sodium iron rhodium oxide (Na2FeRhO4) in P2/m, monoclinic / HSE06 / calculated Eg 2.3 eV
AuRhTe2 in R-3m / r2SCAN / calculated Eg 0.0 eV
AlB4N5 in I-4, tetragonal, uniaxial [001] strain of -1.5% / DD-r2SCANH / calculated Eg 6.1 eV
Al5O8 in P63mc / HSE06 / calculated Eg 0.0 eV
W6PtAg in Pm-3, on the lattice of Nb6PtAg / HSE06 / calculated Eg 0.0 eV
AlPSe4 in P-42c, tetragonal / HSE06 / calculated Eg 2.4 eV
Ag2CdHfSe2Te2 in Fmm2, orthorhombic / PBEsol / calculated Eg 0.6 eV
intermetallic CaLa3Mg5 in P-3m1, trigonal / r2SCAN / calculated Eg 0.0 eV
lanthanum aluminum sulfide (LaAlS2) in Pm, monoclinic / DD-r2SCANH / calculated Eg 0.8 eV
NbTi3P2 in I4mm / r2SCAN / calculated Eg 0.0 eV
ReB2-type RuB2, uniaxial [0001] strain of +2% / rev-vdW-DF2 / calculated Eg 0.0 eV; vs observed: unstrained RuB2 (orthorhombic layered, puckered boron honeycomb, Pmmn): band gap = 0 eV (metallic, no gap)
HgAs2S4 in C2 / HSE06 / calculated Eg 2.6 eV
ordered BaS0.5Se0.5 in R-3m, rhombohedral / DD-RSH-CAM / calculated Eg 3.5 eV
intermetallic AgAuSn8 in C222, orthorhombic / PBEsol / calculated Eg 0.0 eV
Ir2ZnAl in I4/mmm / HSE06 / calculated Eg 0.0 eV
InSeO3F in P21/m, monoclinic / HSE03 / calculated Eg 4.2 eV